Calculated properties

Within hybrid DFT (HSE06), fcc Au is found to have a volume per atom of 17.6 Å^3/atom. In experiments on it, the volume is 16.96 Å³/atom (diffraction).
Within DFT (r2SCAN), tetragonal BaCa2LaRu in P4/mmm, tetragonal is found to have an occupation n_4d per Ru atom of 7.8 and an EF-referenced center of mass of the occupied Ru 4d partial DOS of -1.74 eV.
Within vdW-DF3-opt2, monoclinic Cs6SCl in C2/m, monoclinic is found to have a ρ_calc of 2.61 g/cm^3, a ΔE vs. competing phases of 62 meV atom⁻¹ and a density of states at the Fermi level of 0.54 per eV per atom.
monoclinic Sr2YHfO6 in P21/c, monoclinic was studied in DFT (r2SCAN), where its single-crystal elastic constant C11 equals 205 GPa, its single-crystal elastic constant C12 equals 99.9 GPa, its single-crystal elastic constant C13 equals 86.0 GPa, its single-crystal elastic constant C22 equals 212 GPa, its single-crystal elastic constant C23 equals 80.2 GPa and its single-crystal elastic constant C33 equals 212 GPa.
monoclinic GdWO4Cl in C2/m, monoclinic was studied in DFT (r2SCAN), where its energy offset ΔE to the next same-spin valence band equals 0.21 eV.
Mg_Ga in amorphous Ga2O3 (mean of the individual site values) was studied in DFT (r2SCAN) (remark: the same calculation in HSE06 failed its lab check; a learned potential made the glass), where its (0/1−) defect level above the top of the valence band equals 0.30 eV.
Within DFT (r2SCAN), tetragonal AgIn3As2Te2 in P-4m2, tetragonal (remark: without LO-TO splitting) is found to have a highest phonon wavenumber at q = 0 (without LO–TO splitting) of 210 cm^-1.
Within DFT (r2SCAN), HfO2 with an AlCa overlayer (remark: a learned potential made the glass; this method failed a lab check: effective work function on HfO₂) is found to have an EWF of 3.175 eV.
Within r²SCAN+rVV10 shifted to the HSE06 gap, orthorhombic KEuBr3 in Cmcm, orthorhombic is found to have a refractive index for 589 nm light polarised parallel to the a-axis of 1.78, a real part of the refractive index for E ∥ b at 589 nm of 1.73 and a refractive index along the c axis at 589 nm of 1.74.
tetragonal TiNi3Al2 in P4/mmm, tetragonal was studied in DFT (r2SCAN), where its net spin moment equals 0.00 μB/atom.
Within r²SCAN+rVV10, monoclinic LiUI4 in C2/m, monoclinic is found to have an enthalpy of formation of -1.24 eV/atom.
monoclinic Ba2Pd6SbTe in C2/m, monoclinic was studied in DFT (r2SCAN), where its perceptual lightness L* equals 75, its CIE 1976 a* coordinate equals 0.00, its CIELAB b* equals 0.00 and its CIE 1976 a,b chroma equals 0.00.
Ce2O3 in Ia-3 was studied in r²SCAN+U (remark: without LO-TO splitting), where its highest phonon wavenumber at q = 0 (without LO–TO splitting) equals 511 cm^-1. Experimentally, Ce2O3 (P-3m1) has a highest zone-centre phonon of 409 cm⁻¹ (powder, Raman spectroscopy).
Within r²SCAN+rVV10, triclinic C2H9ClFeN3O3S in P-1, triclinic is found to have a net spin moment of 0.00 μB/atom.
Within r²SCAN+rVV10, rhombohedral Y3In3HfTe8 in R-3m, rhombohedral is found to have an average QTAIM charge of Y of 1.82 e, an average QTAIM charge of In of 0.59 e, an average QTAIM charge of Hf of 1.86 e and an average QTAIM charge of Te of -1.14 e.
Within HSE06+D3(BJ), triclinic WSeCl4 in P-1, triclinic is found to have an enthalpy of formation of -0.81 eV/atom.